Computed values

AM05 run on cubic TiTcCoSn(110) surface (F-43m), 8.7 Å thick finished: density of states N(E) averaged over approximately EF ± 0.2 eV = 0.828 states/eV per atom
r2SCAN meta-GGA run on rhombohedral La2TeF4 (R-3m), evaluated at temperature T = 600 K finished: median MFP of heat-carrying phonons = 6.6 nm, κ-weighted median phonon speed = 2.3 km/s, median phonon lifetime (heat-carrying modes) = 2.7 ps
r²SCAN+SOC run on hexagonal Ti4SnSiN2 (P-6m2) finished: formation enthalpy = -1.23 eV atom⁻¹
r²SCAN+rVV10 run on triclinic ordered TcSe0.5S1.5 (P-1) finished: calculated band-gap energy = 0.87 eV
r²SCAN+rVV10 run on LaBi(100) [Fm-3m] deposited on GeAsSe(001) [Pnna] finished: minimum distance across the interface d_min = 3.27 Å, interface dipole = -0.404 eV
r2SCAN meta-GGA run on tetragonal RhIr4 (I4/m) finished: incompressibility = 361 GPa
HSE06 hybrid DFT run on triclinic Ti3Po2O10 (P-1) finished: atomic volume = 11.8 Å^3/atom
r²SCAN+U run on Na2BaMn(PO4)2 (P-3m1) finished: effective mass of electrons = 0.53 m₀
WC run on cubic Li2AgIn (F-43m) finished: formation enthalpy = -0.32 eV atom⁻¹
HSE06 hybrid DFT run on D022 TaAl3 (I4/mmm) (remark: without LO-TO splitting) finished: highest-frequency Γ mode without LO–TO splitting = 364 1/cm
r2SCAN meta-GGA run on orthorhombic V3GeC (Cmcm), neutral vacant C site (Va_C) finished: vacancy-induced Δμ_tot = 0.00 μ_B
r²SCAN+U run on LiFePO4 (Pnma) finished: lattice parameter along the a axis = 10.317 Å, b-axis lattice constant = 6.009 Å, lattice parameter c = 4.688 Å; vs measured: a = 10.336, b = 6.006, c = 4.693 Å (293 K, diffraction, on the paper's own axes)
r2SCAN meta-GGA run on trigonal titanium(III) sulfide (P-31c) finished: shear modulus = 62.6 GPa, Young's modulus of elasticity = 151 GPa, Poisson's ratio = 0.20, ρ_calc = 3.60 g/cm³, bulk modulus = 85.2 GPa, universal anisotropic index = 0.10; vs measured: Ti2S3 (phase not stated): density 3.673 g/cm³ (298 K)
r2SCAN meta-GGA run on monoclinic RbNiNpS4 (P21/m) finished: VBM-referenced center of mass of the occupied Np 5f partial DOS = -0.95 eV, sulfur 3p occupation number per atom = 4.6, VBM-referenced center of mass of the occupied S 3p partial DOS = -2.66 eV
PBEsol+SOC run on monoclinic iron monosilicide (P21/c) finished: density of states N(E) averaged over approximately EF ± 0.2 eV = 0.830 states/eV per atom, largest atomic spin magnetic moment = 0.859 μ_B, largest magnitude of the atomic orbital moment μL = 0.026 μ_B
r2SCAN meta-GGA run on cubic BiIrSe (P213), evaluated at temperature T = 300 K finished: phononic part of the thermal conductivity = 12 W/m·K, lattice thermal conductivity κ_pure of isotopically pure material = 12 W/m·K, κph with boundary scattering for 100 nm grains = 5.5 W/m·K, lattice thermal diffusivity αL = 6.4 mm²/s, volumetric heat capacity at constant volume = 1.86 MJ/(m³ K), heat-capacity-weighted anharmonic phonon linewidth as a percentage of frequency = 0.33
r²SCAN shifted to the HSE06 gap run on AgSc(SeO4)2 (R-3) finished: threshold energy for direct absorption of 1 per micrometer = 5.33 eV, calculated absorption edge offset above Eg = 0.69 eV, threshold energy for direct absorption of 10 per micrometer = 6.16 eV, linear absorption coefficient (direct transitions, 589 nm) = 0.00 per μm, ideal solar cell efficiency for a 0.5 μm thick absorber with direct absorption only = 0.0 %
r²SCAN+SOC run on ZrCd (P4/nmm), (110) surface, 8.7 Å film finished: density of states N(E) averaged over approximately EF ± 0.2 eV = 0.798 states/eV per atom
HSE06 hybrid DFT run on tetragonal Al2TeSe2 (I41md) finished: calculated smallest valence-to-conduction band separation at the same k-point = 3.40 eV
PBE+D3 run on LaIn3 (Pm-3m) finished: longitudinal wave velocity vl = 3.60 km/s, shear-wave speed = 2.04 km/s, Debye temperature TD = 226 K; vs measured: Debye temperature 170 K (AuCu3 type, calorimetric, fit to heat capacity over 7-300 K)
r2SCAN meta-GGA run on triclinic Na2H4Te2O7 (P-1) finished: nearest-neighbour H–O distance = 0.98 Å, nearest-neighbour Te–O distance = 1.85 Å, nearest-neighbour Na–O distance = 2.33 Å
r2SCAN meta-GGA run on La3CuO6 (P2/m), Cu and La on each other's sites, charge: 0 (remark: ends as another defect, in which an exchanged atom lies far from the site that it was given) finished: formation energy of a close antisite pair = 0.94 eV
PET-MAD-S 1.6 (machine-learned potential) run on Na2InSbIBr5 (P1) finished: atomic volume = 34.5 Å^3/atom
r²SCAN+rVV10 run on monoclinic Na2Ga2Te3 (C2/m) finished: shortest Ga–Ga distance = 2.41 Å, nearest-neighbour Ga–Te distance = 2.66 Å, nearest-neighbour Na–Te distance = 3.22 Å